DFT results

monoclinic WIn<sub>2</sub>KF<sub>8</sub> (C2/m); HSE06; computed band gap: 1.00 eV
SrPrCuSe3 (Pnma); HSE06 with spin-orbit coupling where it matters, averaged at 300 K, over all directions (remark: without spin-orbit coupling); average hole effective mass (HSE06): 1.16 m_e
tetragonal Y<sub>2</sub>Ba<sub>2</sub>O<sub>5</sub> (P4/mmm); r2SCAN; Y-site V<sub>zz</sub>: 17.3 ×10²¹ V/m²; quadrupole asymmetry parameter for yttrium: 0.00
orthorhombic InTlBa<sub>2</sub> (Amm2); r2SCAN; resistivity–mean free path product along the worst axis: 66.9 ×10⁻¹⁶ Ω m²
monoclinic Ir<sub>2</sub>La<sub>5</sub>Ge<sub>5</sub> (C2/m); r2SCAN; σ<sub>abs</sub>/V for a small spherical nanoparticle in water at λ = 400–700 nm: 16 μm²/μm³; σ<sub>abs</sub>/V for a small spherical nanoparticle in water at λ = 700–1350 nm: 6.8 μm²/μm³
orthorhombic AgYBaSe<sub>3</sub> (Cmcm), V<sub>Ba</sub> center; r²SCAN+rVV10 with HSE06 band edges (remark: further charges may be stable); (−1/−2) CTL above the VBM: 0.19 eV; (−1/−2) CTL below the CBM: 1.88 eV
orthorhombic Ga<sub>4</sub>BaTe<sub>7</sub> (Pmn2<sub>1</sub>); r²SCAN+rVV10; mean atomic volume: 32.8 Å³/atom
orthorhombic copper diphosphide (CuP<sub>2</sub>) (Pna2<sub>1</sub>); r2SCAN; mean atomic volume: 17.7 Å³/atom [expt.: CuP2 (P21/c): volume = 16.14 Å³/atom (diffraction)]